First-principles data

orthorhombic BaHfO6PbSr in #25 was studied in r2SCAN meta-GGA (remark: doubtful), where its lowest optical phonon at the zone centre (negative if imaginary) equals -119.4 cm⁻¹.

rhombohedral ordered Hg0.5Zn0.5S in #160 was studied in AM05, where its lowest optical phonon at the zone centre (negative if imaginary) equals 34.83 cm⁻¹.

cubic zinc telluride (+1.6% biaxial strain in the (001) plane) was studied in Stillinger-Weber (force field), where its lowest optical phonon at the zone centre (negative if imaginary) equals 274.5 cm⁻¹.

trigonal BGaP2 in #156 was studied in DFT (PBEsol), where its lowest optical phonon at the zone centre (negative if imaginary) equals 114.3 cm⁻¹.

Within MACE-MPA-0 (machine-learned potential), tetragonal Cu2PtRh in #119 is found to have a lowest optical phonon at the zone centre (negative if imaginary) of 117.2 cm⁻¹.

C15 Au2Na (-1.5% biaxial strain in the (001) plane, other dimensions held) was studied in PET-MAD-S 1.6 (machine-learned potential), where its lowest optical phonon at the zone centre (negative if imaginary) equals 62.83 cm⁻¹.

Within DFT (PBE), C in Fd-3m (+1.6% uniaxial strain along [001]) is found to have a lowest optical phonon at the zone centre (negative if imaginary) of 1276 cm⁻¹.

Within MACE-MPA-0 (machine-learned potential), NaTl-type GaLi (-1% biaxial strain in the (001) plane) is found to have a lowest optical phonon at the zone centre (negative if imaginary) of 151.3 cm⁻¹.

Within DFT (PBE), wurtzite aluminum nitride in #186 (at 2 GPa) is found to have a lowest optical phonon at the zone centre (negative if imaginary) of 237.0 cm⁻¹.

tetragonal Al2As2InN in #119 was studied in DFT (PBEsol), where its lowest optical phonon at the zone centre (negative if imaginary) equals 53.35 cm⁻¹.

Within DFT (PBEsol), villiaumite (sodium fluoride) (+1% uniaxial strain along [111]) is found to have a lowest optical phonon at the zone centre (negative if imaginary) of 239.3 cm⁻¹.

fluorite-type strontium chloride (+0.5% biaxial strain in the (110) plane) was studied in DFT (PBEsol), where its lowest optical phonon at the zone centre (negative if imaginary) equals 137.1 cm⁻¹, its mean lattice thermal conductivity at 300 K equals 2.643 W/(m K) and its mean lattice thermal conductivity at 300 K with a single isotope of each element equals 2.662 W/(m K). Experiment gives unstrained SrCl2 (Fm-3m) a thermal conductivity of 2.3 W/(m K) (300 K).

monoclinic Cl3Si in #12 (+2.25% shear strain between [010] and [100]) was studied in MACE-MPA-0+D3(BJ) (machine-learned potential), where its lowest optical phonon at the zone centre (negative if imaginary) equals 32.05 cm⁻¹.

half-Heusler NiSbSc (+1.2% uniaxial strain along [001]) was studied in DFT (PBEsol), where its lowest optical phonon at the zone centre (negative if imaginary) equals 199.1 cm⁻¹, its mean lattice thermal conductivity at 300 K equals 14.06 W/(m K), its lattice thermal conductivity across the c axis at 300 K equals 14.32 W/(m K), its lattice thermal conductivity along the c axis at 300 K equals 13.54 W/(m K) and its mean lattice thermal conductivity at 300 K with a single isotope of each element equals 14.51 W/(m K). Experimentally, unstrained NiSbSc (F-43m) has a thermal conductivity of 8.1 W/(m K) (295 K, measured total).

Within PET-MAD-S 1.6 (machine-learned potential), hexagonal ordered Hf0.5Zr0.5N in #187 (+1.2% uniaxial strain along [0001]) is found to have a lowest optical phonon at the zone centre (negative if imaginary) of 149.8 cm⁻¹.

rhombohedral CNNaO in #160 (at 4 GPa) was studied in DFT (PBEsol), where its lowest optical phonon at the zone centre (negative if imaginary) equals 147.7 cm⁻¹.

hexagonal AsCsSn in #186 was studied in PET-MAD-S 1.6 (machine-learned potential), where its lowest optical phonon at the zone centre (negative if imaginary) equals 33.96 cm⁻¹.

tetragonal ordered SnCd0.5Zn0.5O2 in #123 was studied in r2SCAN meta-GGA, where its lowest optical phonon at the zone centre (negative if imaginary) equals -363.2 cm⁻¹.

tetragonal Cd3STe2 in #119 was studied in DFT (PBEsol), where its lowest optical phonon at the zone centre (negative if imaginary) equals 30.45 cm⁻¹, its mean lattice thermal conductivity at 300 K equals 3.683 W/(m K), its lattice thermal conductivity across the c axis at 300 K equals 4.077 W/(m K) and its mean lattice thermal conductivity at 300 K with a single isotope of each element equals 3.735 W/(m K).

TiSi3C4 in P-4m2 was studied in GFN1-xTB (tight binding), where its lowest optical phonon at the zone centre (negative if imaginary) equals 152.1 cm⁻¹.

Within DFT (PBEsol), cubic barium fluoride is found to have a lowest optical phonon at the zone centre (negative if imaginary) of 183.7 cm⁻¹, a mean lattice thermal conductivity at 300 K of 6.702 W/(m K) and a mean lattice thermal conductivity at 300 K with a single isotope of each element of 6.718 W/(m K). Experiment gives it a thermal conductivity of 12 W/(m K).

trigonal ordered Ge0.625Si0.375 in #156 (-1.6% uniaxial strain along [11-20]) was studied in DFT (PBEsol), where its lowest optical phonon at the zone centre (negative if imaginary) equals 51.36 cm⁻¹.

wurtzite magnesium selenide was studied in PET-OMAD-S (machine-learned potential), where its lowest optical phonon at the zone centre (negative if imaginary) equals 42.08 cm⁻¹.

rock-salt TiN in Fm-3m (-3.6% uniaxial strain along [110], other dimensions held) was studied in MEAM (force field), where its lowest optical phonon at the zone centre (negative if imaginary) equals 527.8 cm⁻¹.